At the rVV10 level, an atomically thin sheet of monoclinic Ta$_{2}$Mo$_{3}$S$_{5}$Se$_{5}$ (Cm, no. 8) (2 ML) shows a cleavage energy E$_{cl}$ of 0.51 J/m².
At the r²SCAN level, monoclinic Mg$_{17}$Ti$_{7}$O$_{32}$ (C2, no. 5) shows a volumetric mass density of 3.47 g/cm3, a formation energy with respect to competing phases of 60 meV atom⁻¹ and a cohesive energy of 5.76 eV atom⁻¹.
According to r²SCAN, L12 FePt3 (Pm-3m) (at 600 K) has a cutoff frequency for 50% of the phonon heat transport of 64 cm^-1 and a cutoff frequency for 90% of the phonon heat transport of 139 cm^-1.
According to r²SCAN+rVV10, the CsAuCl$_{3}$ (001)/ZnGa$_{2}$S$_{4}$ (100) interface has a work of interfacial separation of 0.12 J/m², a shortest nearest-neighbour distance across the interface of 3.49 Å and an interface dipole potential of -0.22 eV.
At the r²SCAN+D3(BJ) level, beta-GaSe (P63/mmc) (-1.5% uniaxial strain along [1-100]) shows a V/N of 24.4 Å³/atom. Measurements on unstrained GaSe (P63/mmc) find a volume of 24.13 Å³/atom (diffraction).
At the PBEsol+DMFT at 600 K with a fixed double counting, paramagnetic level, tetragonal Co$_{3}$Ni$_{4}$ (I4/mmm, no. 139) (double counting: fixed, bands: pbesol, kelvin: 600) shows a DMFT spectral gap in the paramagnetic state of 0.0 eV, a m*/m$_{band}$ (DMFT) of 2.35, an electronic specific heat coefficient γ per formula unit from dynamical mean-field theory of 145.1 mJ/(mol K²), a largest long-lived local moment along one axis in paramagnetic DMFT of 1.06 μB and a max. local √⟨m_z²⟩ (DMFT) of 1.69 μB.
According to MACE-MPA-0 (machine-learned potential), monoclinic Ir$_{4}$In$_{4}$AlB (C2/m, no. 12) has a V/N of 17.2 Å³/atom.
At the r²SCAN level, tetragonal YAg$_{8}$ (I4/mmm, no. 139) shows an electric field gradient V$_{zz}$ at Y of -5.83 ×10²¹ V/m² and an EFG asymmetry (Y) of 0.00.
At the r²SCAN+rVV10 level, Tl2PrPmS4 (P2/m) (remark: 4f levels left out) shows an E_above_hull of 1 meV atom⁻¹, a volumetric mass density of 6.17 g/cm3 and a formation energy per atom including spin-orbit coupling of -1.644 eV atom⁻¹.
According to r²SCAN, orthorhombic Cu$_{8}$Zn$_{2}$Al (Immm, no. 71) has an interband contribution to ε$_{2}$ at 0.5 eV of 94, an interband contribution to ε$_{2}$ at 0.75 eV of 41, an interband contribution to ε$_{2}$ at 1 eV of 18, an interband contribution to ε$_{2}$ at 1.25 eV of 8.9, an interband contribution to ε$_{2}$ at 1.5 eV of 5.9 and an interband contribution to ε$_{2}$ at 2 eV of 4.1.
According to vdW-DF-cx, monoclinic SrPb$_{2}$O$_{2}$I$_{2}$ (C2/m, no. 12) (remark: doubtful) has a reciprocal of the direction-averaged inverse hole effective mass of 1.305 m_e.
According to r²SCAN+rVV10, 2H-MoSe$_{2}$ (absolute temperature 600 K) has a κ-weighted median phonon group velocity for transport along the least conductive direction of 1.1 km/s and a median lifetime of heat-carrying phonons along the direction of lowest thermal conductivity of 30 ps.